Within PET-OMAD-S (machine-learned potential), tetragonal GaAl3N4 (P-4m2) (uniaxial [001] strain of +1%) is found to have a lowest ω_opt(Γ) (< 0 if imaginary) of 174.8 cm^-1.
Within r2SCAN meta-GGA, orthorhombic Hf3Si7 (Cmcm) is found to have a mass density of 7.53 g cm⁻³, a formation energy with respect to competing phases of 53 meV per atom, an atomisation energy per atom of 5.64 eV per atom and a density of states at the Fermi level of 0.23 per eV per atom.
hexagonal KAgTe (P63/mmc) was studied in r2SCAN+rVV10, where its static k value equals 9.5.
Within r2SCAN+D4, rhombohedral AsCl5 (arsenic pentachloride) (R3m) is found to have a net magnetic moment μ of 0.00 μB per atom.
rhombohedral NaAgNb2O6 (R3) was studied in r2SCAN meta-GGA, where its algebraically smallest principal piezoelectric strain constant under a polar-axis field equals 1.3 pC/N, its k²_max (thickness-shear mode) equals 69.5 %, its maximum effective transverse piezoelectric coefficient e31,f equals 9.21 C m⁻² and its max. harvester FoM e31,f²/ε equals 79.4 GPa.
Within r2SCAN meta-GGA, rhombohedral Sc2In6SnC (R-3m) is found to have a ΔE_f of -0.24 eV per atom.
Within r2SCAN meta-GGA, monoclinic Pb2YSbO6 (C2/c) (temperature: 300) is found to have a relative weight of four-phonon processes in the scattering of heat-conducting phonons at 300 K (r2SCAN Boltzmann transport) of 15 % and a Λ_50 at 300 K (phonon BTE, r2SCAN) of 9.9 nm.
Within r2SCAN+rVV10, hexagonal HfS2 (hafnium disulfide) (P63mc) is found to have a mass density of 5.93 g cm⁻³, a formation energy with respect to competing phases of -83 meV per atom and an atomisation energy per atom of 6.08 eV per atom. Measurements on HfS2 (hexagonal, P-3m1) find a density of 6.03 g/cm³ (theoretical density).
rhombohedral Ra2NiCoO6 (R-3m) was studied in r2SCAN meta-GGA, where its maximum magnetic moment on an individual atom equals 1.62 μB and its Fermi-level spin polarization magnitude equals 100 %.
Within DFT-LDA, BeSnAs2 (R3m) is found to have a unit-cell parameter a of 3.923 Å, a c lattice constant of 19.34 Å, a mass density of 5.364 g cm⁻³, a mean nearest-neighbor separation of 2.355 Å and a smallest interatomic separation of 2.289 Å.
Within DFT (PBEsol), θ-tantalum nitride (P-6m2) (uniaxial [1-100] strain of +1.5%) is found to have a lowest ω_opt(Γ) (< 0 if imaginary) of 516.5 cm^-1.
Within r2SCAN meta-GGA, TiTaC (P3m1) is found to have a ΔE_f of -0.72 eV per atom.
Within HSE06 hybrid DFT, rhombohedral BiSbTe3 (R3m) is found to have a theoretical energy band gap of 0.64 eV.
Within DFT (PBEsol), tetragonal LaTcSi (P4/nmm) is found to have a volume per atom of 21.2 Å³ per atom.
Within r2SCAN meta-GGA, NaYSe2 (P2/m) is found to have a mass density of 4.47 g cm⁻³, a formation energy with respect to competing phases of 56 meV per atom and an atomisation energy per atom of 4.50 eV per atom.
B2 GdZn was studied in r2SCAN meta-GGA, where its net magnetic moment μ equals 3.87 μB per atom. In experiments on GdZn (Pm-3m), the net moment is 3.68 μB/atom (at 5 K, from magnetisation curves, on a polycrystal).
trigonal Cs2ZrF6 (cesium hexafluorozirconate) (P-3m1) was studied in r2SCAN meta-GGA, where its theoretical direct band gap equals 7.71 eV.
D022 NbPd3 (I4/mmm) (+1.2% shear strain between [001] and [110]) was studied in r2SCAN meta-GGA (remark: doubtful: the differences between the cells may be largely numerical noise or rounding), where its unscreened plasma energy averaged over polarisation directions equals 4.474 eV and its product of resistivity and electron mean free path, averaged over directions equals 13.78 10⁻¹⁶ Ω m².
rhombohedral Sc3Ni15Rh5P6 (R3m) was studied in r2SCAN, from the Fermi surface, where its average plasma frequency equals 1.68 eV.
orthorhombic V2H (divanadium hydride) (C222) was studied in r2SCAN meta-GGA, where its volume per atom equals 9.7 Å³ per atom.
Within r2SCAN meta-GGA, monoclinic NaNi4O4F (P2/m) is found to have a net magnetic moment μ of 0.00 μB per atom.
Within r2SCAN meta-GGA, AuIn2 (Fm-3m) (-3% biaxial strain in the (001) plane) (remark: doubtful) is found to have a strain energy per atom of 10.19 meV per atom.
Within vdW-DF-cx, trigonal Mg2SnCl6 (P-31m) is found to have a volume per atom of 25.6 Å³ per atom.
cubic SrMnF6 (Fm-3m) was studied in r2SCAN+U, where its maximum magnetic moment on an individual atom equals 2.49 μB, its volume magnetization μ_0M equals 0.00 T and its min(E_non-FM) − E_FM equals 0.0 meV per magnetic atom.
tetragonal Cs2NaCrF5 (P4/mmm) was studied in r2SCAN meta-GGA, where its ΔE_f equals -2.90 eV per atom.
Within r2SCAN meta-GGA, monoclinic Pb2UO5 (C2/c) is found to have a formation energy with respect to competing phases of 12 meV per atom.
Within r2SCAN meta-GGA, bcc tantalum (ε_biax = -0.5% in the (001) plane) is found to have an electron-phonon resistivity at 300 K of 14.2 μΩ·cm. Measurements on unstrained Ta (bcc, Im-3m) find a resistivity of 12.4 μΩ cm (291 K).
triclinic MgZnB2O5 (P-1) was studied in r2SCAN meta-GGA, where its ΔE_f equals -2.51 eV per atom.
Within DFT (PBE), rutile SnO2 (P42/mnm) (at 12 GPa) is found to have an electron band mass of 0.21 mₑ. When SnO2 (P42/mnm) at ambient pressure is measured, the electron mass is 0.3 m_e (density-of-states).
zinc-blende cadmium sulphide (F-43m) (ε_biax = +2.4% in the (001) plane) was studied in DFT (PBEsol), where its volume per atom equals 25.1 Å³ per atom. Experimentally, unstrained CdS (F-43m) has a volume of 24.81 Å³/atom (diffraction).
tetragonal KBF4 (potassium fluoroborate) (I41/a) was studied in r2SCAN meta-GGA, where its mass density equals 2.61 g cm⁻³, its formation energy with respect to competing phases equals 11 meV per atom and its atomisation energy per atom equals 5.00 eV per atom. Measurements on KBF4 (Pnma) find a density of 2.5 g/cm³ (printed as relative density).
The (11-20) surface of In3P2As (P3m1) (8.4 Å film) was studied in DFT (PBEsol), where its surface EA equals 4.00 eV.